First-principles data

CaCoGe2Mn (space group I-4m2) by PBEsol+SOC => magnetic moment per atom 0.5 Bohr magnetons per atom
Gd3SeTe2 (space group P-3m1) by DFT-r2SCAN (remark: not the ground state) => magnetic moment per atom 3.6 Bohr magnetons per atom
AlCo5 (space group Cmmm) by DFT-r2SCAN => magnetic moment per atom 1.5 Bohr magnetons per atom
K3MnPu2Se6 (space group C2/m) by r²SCAN+rVV10 => magnetic moment per atom 1.2 Bohr magnetons per atom
CrNiPtV (space group Pmmm) by DFT-r2SCAN => magnetic moment per atom 0.4 Bohr magnetons per atom
Ca3OsN3 (space group Cmcm) by DFT-r2SCAN => magnetic moment per atom 0.0 Bohr magnetons per atom
FeRu2Ta3 (space group P4/mmm) by DFT-r2SCAN => magnetic moment per atom 0.0 Bohr magnetons per atom
rutile vanadium(IV) oxide, (110) biaxial strain, ε_∥ = +1.5%, ε_⊥ = 0 by DFT-HSE06 => magnetic moment per atom 0.3 Bohr magnetons per atom
C6H10MnN8O (space group P-1) by r²SCAN+rVV10 => magnetic moment per atom 0.0 Bohr magnetons per atom
CuGdSTe (space group P2_1/c) by DFT-r2SCAN => magnetic moment per atom 0.0 Bohr magnetons per atom
PtTe (space group P4/nmm) by r²SCAN+rVV10 => magnetic moment per atom 0.0 Bohr magnetons per atom
B2 MnPd (space group Pm-3m), +3.6% [110]/[001] shear strain by DFT-PBEsol (remark: not the ground state) => magnetic moment per atom 2.2 Bohr magnetons per atom
AmCuO6Ra2 (space group I4/mmm) by r²SCAN+U => magnetic moment per atom 0.0 Bohr magnetons per atom
CrPd5Te (space group P4/mmm) by DFT-r2SCAN => magnetic moment per atom 0.0 Bohr magnetons per atom
Cu4Si3Y (space group P4/mmm) by DFT-r2SCAN => magnetic moment per atom 0.0 Bohr magnetons per atom
stannite copper manganese tin sulfide (space group I-42m) by DFT-r2SCAN => magnetic moment per atom 0.0 Bohr magnetons per atom; vs lab value: saturation moment per atom 0.5875 μB (in a saturating field, 1.4 K, vibrating-sample magnetometry)
Br2Cl4Na2Pu (space group C2/m) by r²SCAN+rVV10 => magnetic moment per atom 0.4 Bohr magnetons per atom
AgF6KRh (space group P312) by DFT-r2SCAN => magnetic moment per atom 0.1 Bohr magnetons per atom
Br6CsSnV (space group P312) by r²SCAN+U+rVV10 => magnetic moment per atom 0.0 Bohr magnetons per atom
Ta4Co7Ag (space group R-3m), -1% uniaxial strain along [1-100] by DFT-r2SCAN => magnetic moment per atom 0.9 Bohr magnetons per atom
CsLiO (space group P4/nmm) by rev-vdW-DF2 => magnetic moment per atom 0.0 Bohr magnetons per atom
Ba2Cl2Cu3O4 (space group I4/mmm) by revPBE => magnetic moment per atom 0.1 Bohr magnetons per atom
BPdRh (space group Fdd2) by DFT-r2SCAN => magnetic moment per atom 0.0 Bohr magnetons per atom
Fe2NiPd3(100) surface (space group C2/m), 3.9 Å thin film by BEEF-vdW => magnetic moment per atom 1.4 Bohr magnetons per atom